Formula; Space group; Case; expt.; Theory; Remark; Result
triclinic Mo2 Se4 Tc1; P-1, no. 2; -; -; r2SCAN meta-GGA; -; "technetium electric field gradient (Vzz) 4.52 ×10²¹ V/m²; ηQ(Tc) 0.66; magnitude of CQ(Tc) 14.1 MHz; highest nuclear quadrupole resonance frequency of technetium 2.26 MHz"
tetragonal Ca1 O7 Si2 Sr2; P-421m, no. 113; (001)-oriented surface; -; r2SCAN meta-GGA; -; γ_surf 0.98 J m-2
ErCu(TeO3)2Br; P21/c; -; -; r2SCAN meta-GGA; -; "C11 156 GPa; C12 42.1 GPa; C13 28.4 GPa; C22 108 GPa; C23 33.9 GPa; C33 57.2 GPa"
DyIrAl2; Cmcm; -; -; HSE06 hybrid DFT; not the ground state; calculated band-gap energy 0.00 eV
orthorhombic Au1 Se2 Y1; Pmn21, no. 31; -; -; r2SCAN+rVV10 and r2SCAN; signs depend on the cell's orientation; "piezoelectric polarisation per unit strain, e15 0.21 C/m2; piezoelectric polarisation per unit strain, e24 -1.26 C/m2; piezoelectric polarisation per unit strain, e31 0.51 C/m2; piezoelectric polarisation per unit strain, e32 0.08 C/m2; piezoelectric polarisation per unit strain, e33 0.22 C/m2"
orthorhombic Ba6 Ga1 Zn5; Cmmm, no. 65; -; -; r2SCAN meta-GGA; -; "absorptive part of the interband relative permittivity at 3 eV 3.5; absorptive part of the interband relative permittivity at 5 eV 2.9"
tetragonal Al2 Eu1 Ni1 Zn1; I4mm, no. 107; -; -; r2SCAN meta-GGA; -; lowest zone-center optical phonon frequency (negative if imaginary) 109.9 cm-1
orthorhombic C2 Cu1 K2 O6; Fdd2, no. 43; -; -; r2SCAN meta-GGA; -; "C11 62.6 GPa; C12 46.0 GPa; C13 16.6 GPa; C22 133 GPa; C23 37.6 GPa; C33 36.4 GPa"
cubic As1 Co1 Fe1; F-43m, no. 216; -; -; MS-B86bl; -; "DOS near EF (about ±0.2 eV) 1.165 states/eV per atom; mean Fermi velocity ⟨vF⟩ 2.501 10⁵ m/s; spin polarisation in the vicinity of the Fermi level -62.34 %; maximum local spin moment 1.587 μB"
Bi4(P2S6)3; P21/c; -; -; r2SCAN+rVV10; -; "mean net atomic charge of Bi from Bader analysis 1.43 e; mean net atomic charge of P from Bader analysis 1.30 e; mean net atomic charge of S from Bader analysis -0.75 e"
monoclinic Pd8 S1 Sb2; C2/m, no. 12; -; -; r2SCAN meta-GGA; -; V/N 16.3 Å³/atom
monoclinic O6 S2 Sn1; P21/c, no. 14; -; -; r2SCAN with HSE06 band edges; only lower bounds; Fermi-level limit for hole doping measured upward from the top of the valence band 0.58 eV
orthorhombic Ga3 Ge1 Sr2; Pmm2, no. 25; -; -; r2SCAN meta-GGA; -; "average Bader volume of Sr 20.6 Å³; average Bader volume of Ga 26.5 Å³; average Bader volume of Ge 30.6 Å³"
tetragonal La2 O1 Ru2 Si2; P-4m2, no. 115; -; -; DFT (PBEsol); -; "shear modulus 43 GPa; E-modulus 111 GPa"
VAuGa; P4/nmm; (100) surface, ending in VAuGa over VAuGa; -; r2SCAN meta-GGA; -; "outward displacement of the outermost V atoms relative to the slab centre 0.00 angstrom; outward displacement of the outermost Au atoms relative to the slab centre -0.17 angstrom; outward displacement of the outermost Ga atoms relative to the slab centre -0.01 angstrom"
β-W-type Nb3In; -; -; -; r2SCAN meta-GGA; -; ΔEf -0.05 eV per atom
monoclinic H2 O4 P1 Tl1; P21/c, no. 14; p-type carriers; -; r2SCAN with spin–orbit coupling; -; "thermopower at 600 K for a doping level of 1e+18 cm⁻³ 740 μV/K; thermopower at 600 K for a doping level of 1e+19 cm⁻³ 542 μV/K; thermopower at 600 K for a doping level of 1e+20 cm⁻³ 346 μV/K; thermopower at 600 K for a doping level of 1e+21 cm⁻³ 164 μV/K"
BaNi2In9; P6/mmm; -; -; r2SCAN meta-GGA; -; "number of 5p electrons per indium atom in filled states 2.1; indium 5p band centre (filled states only, Fermi level at zero) -3.67 eV"
orthorhombic Fe1 O7 Sb1 Y2; Imma, no. 74; calculated at 300 K; -; r2SCAN+U; -; "percentage ratio of third-order to harmonic forces under classical thermal sampling 13; four-phonon share of heat-carrying phonon scattering in per cent 18; wave-like tunneling share of κL in percent 25"
orthorhombic Cl6 N1 Sc4; Pbam, no. 55; -; -; r2SCAN meta-GGA; -; V/N 22.2 Å³/atom
LaRh2SiAs; I4mm; -; -; r2SCAN+SOC; -; calculated band-gap energy 0.00 eV
Mn5AgGe4; P-3; -; -; r2SCAN meta-GGA; -; calculated band-gap energy 0.00 eV
monoclinic ordered AgAlTe1.5Se0.5; C2, no. 5; H at an interstitial site; -; HSE06 hybrid DFT; -; "transition level ε(1-/1+) measured from the VBM 0.86 eV; transition level ε(1-/1+) measured down from the CBM 1.21 eV"
orthorhombic Ca3 Ge1 O1; Imma, no. 74; -; Ca3 Ge1 O1 (Pm-3m): volume = 21.14 Å³/atom (diffraction); HSE06 hybrid DFT; -; V/N 21.0 Å³/atom